- MoCrNi2 (I4/mmm): r2SCAN meta-GGA spectral width of the hyperbolic regime 0.00 eV, absorptive part ε2 of the interband dielectric function averaged from 800 to 2500 nm 54
- cubic ruthenium ditelluride: r2SCAN meta-GGA V/N 22 Å³ per atom [observed: volume 21.75 Å³/atom (diffraction)]
- MoNi3/AlAs(001): r2SCAN with HSE06 band edges (remark: this method failed its lab check) Schottky barrier height for electrons 1.17 eV, Schottky barrier height for holes 0.82 eV
- Ti2TaMo3 (Cmmm), +1% uniaxial strain along [100]: PET-OMAD-S (machine-learned potential) strain energy Es 0.355 meV/atom, σ (uniaxial, tension positive) 0.737 GPa